crystal; space group; system; method; remark; result; measured
Sc₂H₃; Pn3̄m; -; PBEsol; -; E_form -0.66 eV/atom; -
CoPtNiAl₃(110) surface; C2/m; 4.9 Å thick film; PBE; -; "nearest-neighbor distance averaged over all atoms 2.422 Å; film thickness t from the outermost nuclear positions 3.645 Å; min. internuclear distance 2.387 Å"; -
Cs2LiAuO2; Fmmm; -; r2SCAN; -; mean atomic volume 25.5 Å^3/atom; -
Sc₂VSi₂; Immm; -; PBE; -; "density 3.71 g/cm³; energy above the convex hull of competing phases 149 meV atom⁻¹; cohesive energy (E_coh) 5.14 eV/atom; total density of states (TDOS) at E_F 0.76 per eV per atom"; -
W₂CoNi; Pmmm; -; LDA; -; mean atomic volume 12.6 Å^3/atom; -
Na₂TlBiSe₄; R3̄m; -; r2SCAN; -; "density 6.15 g/cm³; energy above the convex hull of competing phases 15 meV atom⁻¹; cohesive energy (E_coh) 2.84 eV/atom"; -
CeIr₂ZnSi; P4/nmm; -; PBE; -; energy above the convex hull of competing phases -35 meV atom⁻¹; -
rocksalt LuS; -; -0.75% (001) biaxial strain; r2SCAN; -; calculated band gap 0.00 eV; -
AlSb; -; sheet; PBEsol; without LO-TO splitting; maximum zone-center phonon frequency (no LO-TO splitting) 340 cm⁻¹; -
CeThOs4B4; F222; -; r2SCAN; -; E_form -0.56 eV/atom; -
HgAu₂O₂; C2/c; -; r2SCAN+rVV10; -; magnetic moment 0.00 μ_B/atom; -
vacancy-ordered double perovskite Cs₂HfI₆; -; -; PET-MAD-S 1.6 (machine-learned potential); -; K_0 11 GPa; -
LaMg₂InTe₄; R3m; -; r2SCAN+rVV10; -; E_form -1.06 eV/atom; -
Y₂GaI₂; P3̄m1; -; optB86b-vdW; -; magnetic moment 0.00 μ_B/atom; -
ThAsSe; P4/nmm; -; r2SCAN; -; mean atomic volume 24.4 Å^3/atom; -
Pd₃PbBiS₂; R3̄m; -; PBEsol; -; ρ(300 K) for 8 nm × 8 nm wire 49.8 μΩ-cm; -
YPd₂Be₅; P6̄m2; -; r2SCAN; -; resistivity ρ at 300 K 27.8 μΩ-cm; -
antifluorite Na2Se; Fm-3m; +2% biaxial strain in the (001) plane; PBEsol; -; "density 2.592 g/cm³; nearest-neighbor distance averaged over all atoms 2.963 Å; smallest first-neighbour distance of sodium 2.963 Å; first-shell Na bond distance (max.) 2.963 Å; out-of-plane strain normal to (001) -1.270 %"; unstrained Na2Se (C1, Fm-3m): density = 2.625 g/cm³
YPdIn2; Cmcm; wavelength: 633, thickness: 10; PBEsol, for the best-conducting or the mean polarisation; -; lowest plasmon energy (best-conducting or mean polarization) 12.07 eV; -
vacancy-ordered double perovskite Tl2ZrCl6; Fm-3m; -; r2SCAN+rVV10; -; electron effective mass m* 2.18 mₑ; -
La₂Rh₃Cd; P3̄m1; -; PBE; -; mean atomic volume 20.9 Å^3/atom; -
CuScS₂; P3m1; -; PBE; -; mean atomic volume 18.4 Å^3/atom; volume = 18.40 Å³/atom (diffraction)
TiHfCO; P4/mmm; at the lattice parameters of TiHfCN; PBE; -; "electronic density of states near the Fermi level (within about 0.2 eV) 0.404 states/eV per atom; avg. Fermi velocity v_F 6.070 10⁵ m/s"; -
LiOH·4H₂O; P1; -; r2SCAN+D4; -; mean atomic volume 6.7 Å^3/atom; -